First-principles data

Compound; Symmetry; Case; Method; Result; lab value
C12H8P8; P-1; -; r2SCAN+rVV10 shifted to the HSE06 gap; "refractive index at 35° from [001] at a wavelength of 589 nm 2.26; index of refraction at 589 nm along a principal axis tilted 40° from b 2.38; refractive index for 589 nm light polarised at an angle of 53° to the a-axis 2.49"; -
cesium silver mercury oxide (Cs₈Ag₂HgO); P-1, no. 2; -; r²SCAN; net magnetization 0.0 μB per atom; -
Ti6Pd5Zn; Cmmm; -; r²SCAN; DOS at the Fermi level 0.84 per eV per atom; -
tetragonal zirconia-structured HfO₂(101) with an Os(0001) overlayer; -; -; r2SCAN+rVV10 with HSE06 band edges; electron Schottky barrier 2.81 eV; -
Mn2GaC MAX phase; P63/mmc; -; r²SCAN; DOS at the Fermi level 0.39 per eV per atom; -
C15 Rh₂Y; -; -; Meep, on r2SCAN; "wire-grid extinction ratio (ER) at λ = 365 nm 27.5 dB; TM transmittance of the wire-grid polarizer at 365 nm 69 %"; -
Ba3Lu4O9; R3; -; HSE06; "calculated smallest direct band-gap energy Eg,dir 5.00 eV; calculated fundamental gap including spin–orbit effects 4.97 eV; calculated spin-orbit-corrected direct band-gap energy 4.97 eV"; band gap 5.64 eV (powder, diffuse reflectance)
Zr₄NiCu intermetallic; P4/mcc, no. 124; -; PET-OMat-S (machine-learned potential); formation energy per atom -0.2 eV atom⁻¹; -
MnO₆SbSr; P312, no. 149; -; r2SCAN+U; "root-mean-square displacement of Sr along one axis at 298 K 0.100 Å; root-mean-square displacement of Mn along one axis at 298 K 0.087 Å; root-mean-square displacement of Sb along one axis at 298 K 0.083 Å; root-mean-square displacement of O along one axis at 298 K 0.101 Å"; -
FeCu₂Al₃ intermetallic; Cmmm, no. 65; -; r²SCAN; "Drude plasma frequency 4.45 eV; Fermi velocity vF (rms) 6.10 ×10⁵ m/s; ρ0λ product 16.1 ×10⁻¹⁶ Ω m²; minimum unscreened plasma frequency 3.52 eV; Drude plasma energy (maximum over directions) 5.13 eV; ρλ along the most favorable axis 11.9 ×10⁻¹⁶ Ω m²"; -
lithium calcium technetium nitride (LiCa₂TcN₄); Pmn2₁, no. 31; -; r²SCAN; "mh* (∥ b) 4.7 m_0; hole effective mass along [001] 6.8 m_0; hole effective mass along a 11 m_0"; -
chalcopyrite ZnSiP2; I-42d; -3% uniaxial strain along [110]; r2SCAN+D3(BJ)-ATM; cell volume per atom 18 Å³/atom; -